Computed values

When BaLaFe7 [R-3m] is calculated with r²SCAN, the mean atomic volume is 17.2 Å3/atom.

When SrKAs [P-6m2, #187] is calculated with HSE06, the mean atomic volume is 41.2 Å3/atom.

In experiments on Pt (Fm-3m) at ambient pressure, the volume is 15.08 Å³/atom (diffraction). When Pt (under 5 GPa pressure) is calculated with r²SCAN, the mean atomic volume is 15.1 Å3/atom.

When Co3Y2 [Cmce, #64] (without spin polarization) is calculated with r²SCAN, the mean atomic volume is 16.9 Å3/atom.